Values from experiment

| compound | unit cell volume [Å³], experimental |
|---|---|
| YMgTl (P-62m, 9 atoms per cell, diffraction) | 224.3 |
| C2H3O3N (P-1, Z = 4, 150 K, diffraction) | 330.3 |
| Hg2PbI2S2 (P4/mbm, 28 atoms per cell) | 837.2 |
| Ba3GeI2 (Fddd, Z = 16, diffraction) | 4196 |
| Ca (face-centered cubic, Fm-3m, 4 atoms per cell, 298 K) | 173.9 |
| CaS (Fm-3m, 8 atoms per cell, powder, X-ray diffraction) | 184.2 |
| GdS (Fm-3m, Z = 4) | 171.9 |
| La2Hf2O7 (pyrochlore, Fd-3m, 88 atoms per cell, powder, calcined at 1400 °C, synchrotron XRD) | 1244 |
| NdCrO3 (Pnma, 20 atoms per cell, diffraction) | 228.7 |
| Ag2NiFeF7 (Imma, Z = 4, powder) | 584.5 |
| Ca3Cr3P4O16 (P-1, Z = 2, diffraction) | 660.9 |
| Dy2InAu2 (P4/mbm, Z = 2, diffraction) | 229.9 |
| YAl2Ge2 (P-3m1, 5 atoms per cell, diffraction) | 102.6 |
| FeTeO3F (P21/c, 24 atoms per cell, 293 K, diffraction) | 314.7 |
| SrLiP3O9 (P-1, 28 atoms per cell, 296 K, diffraction) | 347 |
| Ca (hcp, P63/mmc, 2 atoms per cell) | 89.98 |